We ran r²SCAN+D4 on SiPH6I [Cm] and found that its E_form is -0.09 eV/atom.
When zinc-blende AlP [F-43m] is calculated with HSE06@PBE, the calculated band gap is 2.30 eV. In experiments on AlP (F-43m), the band gap is 2.5 eV.
When orthorhombic RbTaOCl4 [Pmn2_1] is calculated with r²SCAN+rVV10, the average volume per atom is 24.3 Å³/atom.
We ran r²SCAN+rVV10 on α-quartz BeF2 [P3_121] and found that its E_form is -3.52 eV/atom. In the lab, it shows a formation enthalpy of -1026.8 kJ/mol (quartz type, 298 K).
When cubic CaTl3 intermetallic [Pm-3m] is calculated with DFT-PBEsol, the average volume per atom is 27.0 Å³/atom. Measurements on it find a volume of 27.54 Å³/atom (diffraction).
When monoclinic sodium lithium zinc bromide (NaLiZnBr4) [Pc] is calculated with r²SCAN+rVV10, the average volume per atom is 29.6 Å³/atom.
When trigonal GaBPSb [P3m1] is calculated with LAK, the hole eff. mass (directional harmonic avg.) is 0.235 m_0.
We ran PBE+D3(BJ) on a 2D sheet of VTeSe and found that its largest single-site spin moment (m_max) is 0.907 μ_B.
When CuScS2 [R-3m] (temperature: 300) is calculated with PET-MAD, anharmonic (SCPH), at 300 K, on a structure that the potential relaxed and DFT didn't, the equilibrium volume at room temperature (SCPH, MLIP) is 21.89 Å³/atom. Experiment gives CuScS2 (P3m1) a volume of 18.40 Å³/atom (diffraction).
When KTi2CO2 [P-3m1] is calculated with DFT-r2SCAN, the 300 K resistivity of 8-nm-wide square nanowires calculated with the r²SCAN functional is 32.9 uOhm cm.
When NiMn6Cl14 [P-3] is calculated with r²SCAN+U+rVV10, the largest atomic magnetic moment is 4.47 μ_B, the magnetisation μ0M is 0.71 T and the lowest energy among non-FM spin configurations, referenced to FM is -21 meV per magnetic atom.
When tetragonal titanium germanide (TiGe3) [I4/mmm] (fixed TiGa3 cell) is calculated with DFT-PBEsol, the lowest optical-branch frequency at the BZ center (negative for an imaginary mode) is 68.38 1/cm.
We ran HSE06+D3 on alpha-TiNI [Pmmn] and found that its E_form is -1.30 eV/atom.
When B2 RuGa [Pm-3m] is calculated with DFT-PBEsol, the D_calc is 10.61 g/cm³, the average distance from each atom to its closest neighbor is 2.590 Å, the lattice parameter a is 2.990 Å and the mean Ga-site bond distance (CN = 8) is 2.590 Å. Measurements on it find a = 3.01 Å (diffraction).
We ran DFT-r2SCAN on orthorhombic cesium yttrium copper telluride (CsY2CuTe4) [Cmcm] and found that its D_calc is 5.49 g/cm³, its formation energy with respect to competing phases is 28 meV/atom and its atomization energy per atom is 4.10 eV/atom.
We ran VASP (PBEsol with hybrid band edges) on ZnTe with 3% MgTe, doped with 10^18 cm⁻³ Na, grown at 500 °C with anion share 0.25 and 10^−1 bar of hydrogen, annealed at 450 °C and found that its log10 of the hole concentration in cm⁻³ is 14.27 and its dopant supersaturation is 0.158 eV.
We ran DFT (LDA) on CsCl-type HfRu and found that its near-Fermi-level density of states (DOS, window half-width ≈ 0.2 eV) is 0.236 states/eV per atom, its average vF is 6.564 10⁵ m/s, its direction-averaged ωp is 4.503 eV and its direction-averaged resistivity scaling figure of merit (ρ0λ) is 20.38 10⁻¹⁶ Ω m².
When rhombohedral Ba2SbCl [R-3m] is calculated with r²SCAN+rVV10 with independent particles and HSE06's gap, where absorption reaches 1 per μm (remark: by direct transitions alone, 0.14 eV above the indirect gap), the photon energy at which the absorption coefficient reaches 1 μm⁻¹ is 1.54 eV.
When alpha-Ti [P63/mmc] (+5.4% shear strain between [0001] and [1-100]) is calculated with revPBE, the lowest optical-branch frequency at the BZ center (negative for an imaginary mode) is 125.5 1/cm.
We ran DFT-r2SCAN on demicheleite-(Br) (BiSBr) and found that its maximum eigenvalue of the hole effective-mass tensor is 2.41 m_0, its VB1–VB2 splitting at the VBM is 0.33 eV, its closest approach in energy of the next band to the lowest conduction band in the vicinity of the CBM is 0.00 eV, its minimum splitting between the top two valence bands near the VBM is 0.00 eV and its limited conduction-band density-of-states mass md from r²SCAN is 1.37 m_0.
We ran DFT-r2SCAN on monoclinic Na3Co2SiO6 [C2/m] and found that its largest atomic magnetic moment is 2.75 μ_B, its magnetisation μ0M is 0.00 T and its lowest energy among non-FM spin configurations, referenced to FM is -111 meV per magnetic atom.
We ran DFT-PBE on Zn2SSe [P3m1] (+1.6% biaxial strain in the (0001) plane, other dimensions held) and found that its elastic strain energy is 4.316 meV/atom and its avg. in-plane stress (+ = tension) is 2.255 GPa.
When the (11-20) surface of CaCd2As2 [P-3m1] is calculated with DFT-r2SCAN, the surface semilocal IP is 4.26 eV and the CBM depth below vacuum (semi-local functional) is 3.39 eV.
We ran DD-r²SCANH with spin-orbit coupling on triclinic Y(OH)2F [P-1] and found that its excess of the smallest direct bandgap over the fundamental bandgap at the DD-r2SCANH level is 0.02 eV.